Benchmark for rutile-type OsO2

Lattice constant a
- calculated, DFT-PBE: 4.508 Å
- calculated, DFT-PBEsol: 4.458 Å
- calculated, B3LYP: 4.551 Å
- calculated, revPBE+D3: 4.487 Å
- calculated, DFT (LDA): 4.419 Å
- calculated, HSE06+D3: 4.476 Å
- calculated, DFT-HSE06: 4.501 Å
- calculated, RPBE: 4.543 Å
- calculated, DFT-r2SCAN: 4.466 Å
- calculated, r2SCAN+rVV10: 4.452 Å
- calculated, PBE0: 4.502 Å
- calculated, r2SCANh: 4.495 Å
- calculated, optB86b-vdW: 4.479 Å
- calculated, r2SCAN0: 4.484 Å
- lab: 4.51 Å (tetragonal)

Formation energy
- calculated, optB86b-vdW: -1.055 eV/atom
- calculated, PBE0: -0.93 eV/atom
- calculated, PET-MAD (a learned potential that was trained on r2SCAN), at its own relaxed structure and not DFT's: -1.064 eV/atom
- calculated, the RPA on formation and cohesion (on r2SCAN's orbitals): -0.94 eV/atom
- calculated, DFT-r2SCAN: -1.048 eV/atom
- calculated, DFT-PBE: -0.892 eV/atom
- calculated, MACE-MPA-0 (machine-learned potential): -1.058 eV/atom
- calculated, r2SCAN+rVV10: -1.086 eV/atom
- calculated, MS2: -0.841 eV/atom
- calculated, rev-vdW-DF2: -1.045 eV/atom
- calculated, RPBE: -0.71 eV/atom
- calculated, r2SCAN, corrected for spin-orbit coupling: -1.076 eV/atom
- calculated, DFT-HSE06: -0.906 eV/atom
- calculated, DFT-PBEsol: -0.98 eV/atom
- lab: -294.55 kJ/mol, or -1.0176 eV/atom (formation enthalpy, 298 K)
- lab: -295.8 kJ/mol, or -1.022 eV/atom (formation enthalpy, 298.15 K, solid-electrolyte emf with DSC heat capacity)

Heat capacity at 300 K
- calculated, PET-OMAD-S (machine-learned potential): 54.24 J/(K mol OsO2)
- calculated, DFT-PBEsol: 54.6 J/(K mol OsO2)
- lab: 13.646 cal/(mol K) (heat capacity, 298 K)

Density
- calculated, DFT-PBEsol: 11.56 g/cm³
- calculated, DFT-PBE: 11.32 g/cm³
- calculated, DFT-HSE06: 11.49 g/cm³
- calculated, DFT-r2SCAN: 11.59 g/cm³
- calculated, rev-vdW-DF2: 11.45 g/cm³
- lab: 11.37 g/cm³ (294.55 K, brown form)
- lab: 11.4 g/cm³ (rutile)

Volume
- calculated, PET-OMAD-S (machine-learned potential): 10.51 Å³/atom
- calculated, BEEF-vdW: 11.03 Å³/atom
- calculated, DFT-r2SCAN: 10.62 Å³/atom
- calculated, PBE0: 10.72 Å³/atom
- calculated, r2SCAN+D3: 10.56 Å³/atom
- calculated, revPBE: 11.01 Å³/atom
- calculated, DFT-PBEsol: 10.55 Å³/atom
- calculated, r2SCAN+SOC: 10.67 Å³/atom
- calculated, MS2: 10.59 Å³/atom
- calculated, DFT (LDA): 10.33 Å³/atom
- calculated, PBE+D3: 10.73 Å³/atom
- calculated, BLYP: 11.25 Å³/atom
- calculated, SCAN: 10.6 Å³/atom
- calculated, vdW-DF2: 11.58 Å³/atom
- lab: 10.75 Å³/atom (diffraction)

Resistivity at 300 K
- calculated, DFT-PBEsol: 30.34 μΩ cm
- calculated, DFT-r2SCAN: 19.13 μΩ cm
- lab: 60 μΩ cm (300 K)
- lab: 22.4 μΩ cm (single crystal, 295 K)
- lab: 15 μΩ cm (295 K)
- lab: 16 μΩ cm (single crystal, 295 K)